We ran DFT (r2SCAN) on CrAu4 in I4/m and found that its elastic shear modulus is 37.2 GPa, its elastic modulus (E) is 103 GPa, its Poisson's ratio ν is 0.38, its mass density is 16.3 g/cc, its incompressibility K is 144 GPa and its universal elastic anisotropy (A_U) is 0.55.

When tetragonal Ti2Sn in I4/mmm, tetragonal (lattice fixed to that of Hf2Sn) is calculated with HISS, the lowest zone-centre optic mode frequency (negative when imaginary) is -45.46 cm⁻¹.

We ran vdW-DF-cx on orthorhombic Zn2PN3 in Cmc21, orthorhombic and found that its a-axis length is 9.316 Å, its cell parameter along the b axis is 5.445 Å and its c lattice constant is 4.950 Å. In experiments on it, a = 9.418, b = 5.44, c = 4.948 Å (powder X-ray diffraction, on the paper's own axes).

When tetragonal Ba2TaO4 in I4/mmm, tetragonal is calculated with DFT (r2SCAN), the plasma energy is 3.34 eV, the root-mean-square Fermi velocity is 4.89 ×10⁵ m/s, the product of resistivity and mean free path is 22.8 ×10⁻¹⁶ Ω m², the lowest Drude plasma frequency is 2.38 eV, the maximum plasma energy ħω_p is 3.72 eV and the ρ × λ (best axis) is 19.3 ×10⁻¹⁶ Ω m².

We ran r²SCAN+rVV10 on rhombohedral La3N2 in R-3m, rhombohedral and found that its calculated band gap is 0.00 eV.

We ran DFT-LDA on hexagonal TiSiC2 in P63mc, hexagonal (remark: doubtful: it includes the strain energy of another functional's geometry) and found that its heat of formation is -0.11 eV/atom.

When kesterite Cu2ZnSnSe4 in I-4 is calculated with B3LYP, the calculated band gap is 1.05 eV. When it is measured, the band gap is 1.0 eV.

We ran DFT (r2SCAN) on orthorhombic Nb6Mo5Ga in Immm, orthorhombic and found that its N_4d(E_F) of Nb in states/(eV·Nb atom) is 0.48, its N_4d(E_F) of Mo in states/(eV·Mo atom) is 0.49, its N_4s(E_F) of Ga in states/(eV·Ga atom) is 0.047 and its N_4p(E_F) of Ga in states/(eV·Ga atom) is 0.24.